First-principles data

[r2SCAN+U] manganese(II,III) oxide (Mn3O4) [#88]: average Bader charge of Mn = 1.72 e, average Bader charge of O = -1.29 e
[r2SCAN+rVV10 with HSE06 band edges] Cd5SeS4 [#160], interstitial sulfur (S_i): luminescence band width at 300 K for capture of an electron by the defect with charge +1 = 0.35 eV
[r2SCAN+rVV10] film of SiO2 (01-11) [P3221] on InBr (010) [Cmcm]: shortest interfacial contact distance = 2.08 Å
[r2SCAN+rVV10 shifted to the HSE06 gap] C20H24N2O6 [P-1]: 589 nm refractive index along an indicatrix axis inclined at 26° to a = 1.52, principal index of refraction at λ = 589 nm with vibration direction 60° from c = 1.84, principal refractive index at 589 nm (37° from b) = 2.15
[r2SCAN + SOC] Hf3Fe2Rh [#123]: iron orbital moment m_orb for S ∥ c = 0.026 μ_B, rhodium orbital moment m_orb for S ∥ c = 0.006 μ_B, Rh orbital moment for magnetization along the a axis = -0.006 μ_B
[HSE06] Si2(CN2)N2 [#41], tantalum interstitial defect (Ta_i): ZPL position for electron capture by a center of charge 0 = 3.01 eV, Franck–Condon shift for electron capture at charge 0 = 1.11 eV, average phonon energy ⟨ħω⟩ for electron trapping at a defect of charge 0 = 89 meV, Huang–Rhys factor (lower bound) for electron capture in the 0 charge state = 12.4, classical barrier for nonradiative electron capture in the 0 charge state = 0.82 eV, vertical emission energy for radiative electron capture by the 0 state = 1.91 eV
[r2SCAN] Ga4PBiSb2 [#25]: wavenumber of the lowest-lying optical phonon at the Brillouin zone centre (negative if imaginary) = 42.14 1/cm
[PBEsol+SOC] RhNi3 [#59]: D(E) averaged from about 0.2 eV below to about 0.2 eV above EF = 1.437 states/eV per atom, maximum atom-resolved spin moment = 0.796 μ_B, largest orbital moment magnitude on any atom = 0.050 μ_B
[r2SCAN] Hf4N3 [#12]: absorptive part ε2 of the interband dielectric function averaged from 800 to 2500 nm = 19
[r2SCAN+rVV10] Mn6GePo4 [#139]: net magnetic moment μ = 0.00 μB/atom
[r2SCAN] Mg2FeRh4Sn [#123]: plasma energy = 4.15 eV, root-mean-square Fermi velocity = 6.71 ×10⁵ m/s, ρ·λ = 21.7 ×10⁻¹⁶ Ω m², lowest Drude plasma frequency = 4.10 eV, maximum plasma frequency = 4.18 eV, ρ × λ (best axis) = 21.6 ×10⁻¹⁶ Ω m²
[PBEsol + SOC] Ta2Ge [#140]: ΔSC = 0.11 meV, London length λL = 93 nm, SC coherence length (ξ) = 380 nm, renormalized Sommerfeld coefficient γ0(1 + λep) = 5.4 mJ/(K² mol of formula units), electronic density of states N(EF) for both spin directions = 0.52 per eV per atom, plasma frequency ωp = 2.6 eV
[r2SCAN+rVV10] RbAgC2 [P42/mmc] (remark: doubtful: it relaxed to a cell whose proportions differ from the given one's by over 8%): effective mass of electrons = 0.38 mₑ
[r2SCAN with HSE06 band edges] cadmium pyroborate (Cd2B2O5) [#2], boron-site beryllium (Be_B), Wyckoff position 2i (0.32, 0.87, 0.18): luminescence band width at 300 K for capture of an electron by the defect with charge 0 = 0.69 eV
[r2SCAN+rVV10 shifted to the HSE06 gap] Si5H8Cl4 [#82]: direct-transition absorption onset at α = 1 × 10⁴ cm⁻¹ = 4.71 eV, calculated absorption edge offset above Eg = 0.04 eV, direct-transition absorption onset at α = 10 × 10⁴ cm⁻¹ = 5.33 eV, α at 589 nm (direct transitions only) = 0.00 per μm, maximum theoretical PV efficiency for a 0.5-micrometer-thick absorber (direct absorption only) = 0.0 %
[r2SCAN+rVV10] amorphous (ZnO)0.667(In2O3)0.14(HfO2)0.164(Al2O3)0.029 (remark: a learned potential made the glass): mass density ρm = 6.398 g/cm³, modulus of elasticity = 103.146 GPa, mean cation coordination number = 4.743, mean bond length = 2.037 Å, E_form = -2.081 eV per atom
[r2SCAN] VNi4Ir [#12]: volume = 11.4 A^3/atom
[HSE06] Zr3GeO8 [#121], zirconium-site niobium (Nb_Zr), Wyckoff position 2a (0, 0, 0): (0/+1) thermodynamic transition level above the valence band edge = 3.17 eV, (0/+1) thermodynamic transition level below the conduction band edge = 2.55 eV, (−1/0) thermodynamic transition level above the valence band edge = 4.80 eV, (−1/0) thermodynamic transition level below the conduction band edge = 0.92 eV
[r2SCAN] ZrV4W [#216]: volume = 15.2 A^3/atom
[r2SCAN+rVV10] Cs2Mg3SnAs4 [#8]: rigidity modulus = 21.4 GPa, modulus of elasticity = 53.2 GPa, Poisson's ratio σ = 0.24, mass per unit volume = 4.23 g/cm³, K = 34.1 GPa, Ranganathan–Ostoja-Starzewski anisotropy index = 0.49
[SevenNet-0 (machine-learned potential)] Hf2S3Se [#11], neutral hydrogen interstitial defect (H_i), 24-atom supercell, referenced to the pure elements (remark: doubtful: it includes the strain energy of another functional's geometry): formation energy E_f = 0.59 eV
[r2SCAN] Rb3NaAg2H6 [#164]: electron DOS mass mde = 1.2 mₑ, effective DOS Nc (T = 300 K) = 3.2e+19 cm⁻³, CB1–CB2 separation = 1.58 eV, hole mass = 1.6 mₑ, hole density-of-states effective mass = 6.4 mₑ, valence band effective density of states Nv at 300 K = 4.1e+20 cm⁻³
[r2SCAN] NdRh2Si2 [#139]: interband imaginary permittivity ε″ at 0.5 eV = 45, interband imaginary permittivity ε″ at 0.75 eV = 41, interband imaginary permittivity ε″ at 1 eV = 32, interband imaginary permittivity ε″ at 1.25 eV = 24, interband imaginary permittivity ε″ at 1.5 eV = 21, interband imaginary permittivity ε″ at 2 eV = 15
[r2SCAN] W13PbAs2 [#123]: volume = 16.9 A^3/atom
[r2SCAN + SOC] C18H17BrOTi [P-1]: spin-splitting energy ΔE (VB) = 0.00 meV, VB spin-splitting coefficient α = 0.00 eV Å, spin-orbit-induced spin splitting in the conduction band = 0.00 meV, conduction-band spin-splitting coefficient α = 0.00 eV Å
[r2SCAN] Li2CdGeO4 [#31]: V(300 K) = 11.80 A^3/atom, ρ(300 K) = 4.62 g/cm³, static bulk modulus B0 = 78 GPa [expt.: volume = 11.65 Å³/atom (diffraction)]
[Boltzmann equation in r2SCAN] CuHgInTe3 [#20] (remark: without scattering by electrons): anisotropy factor κ_lat(max)/κ_lat(min) at T = 300 K from the BTE with the r2SCAN meta-GGA = 1.67, 300 K lattice thermal conductivity (LTC) in the lowest-κ direction from r2SCAN Boltzmann transport calculations = 1.09 W/m·K, isotropic average of the lattice thermal conductivity tensor at 300 K (Boltzmann transport, r2SCAN meta-GGA) = 1.55 W/m·K
[r2SCAN] Zr5TiZn3 [#193]: largest spin magnetic moment in an atom-centered sphere = 1.32 μ_B, mean spin splitting ⟨ΔEs⟩ of the filled bands (topmost 1 eV) = 0.020 eV, splitting between spin-up and spin-down bands averaged over the bottom 1 eV of empty states = 0.019 eV, max. current spin polarization P_max = 0.0 %, energy change from the most favourable altermagnetic order to the most favourable competing order = 4.8 meV per magnetic atom
[SevenNet-0 (machine-learned potential)] AlBiO3 [#12]: wavenumber of the lowest-lying optical phonon at the Brillouin zone centre (negative if imaginary) = 66.06 1/cm
[r2SCAN] Na9CeSi4S12 [#5]: average Bader charge of Na = 0.87 e, average Bader charge of Ce = 1.93 e, average Bader charge of Si = 2.00 e, average Bader charge of S = -1.48 e
[r2SCAN] Rb2Sb4O11 [C2/m]: effective mass of electrons = 0.40 mₑ
[HSE06] Rb3Ca2VMo2O12 [#5]: lattice thermal conductivity κa at 300 K (Boltzmann transport, HSE06 hybrid functional) = 0.83 W/m·K, lattice thermal conductivity along the b axis at 300 K from the Boltzmann transport equation with HSE06 = 0.75 W/m·K, lattice thermal cond. κ_latt ∥ c (T = 300 K, HSE06, Boltzmann eq.) = 0.89 W/m·K, phonon MFP at 50% of cumulative κL at 300 K from the HSE06 Boltzmann transport equation = 11.3 nm, orientation-averaged phonon thermal conductivity at 300 K excluding phonon-isotope scattering (BTE with the HSE06 hybrid functional) = 0.84 W/m·K, Γ_4ph/Γ_total of heat-carrying modes (300 K, BTE, HSE06) = 18.5 %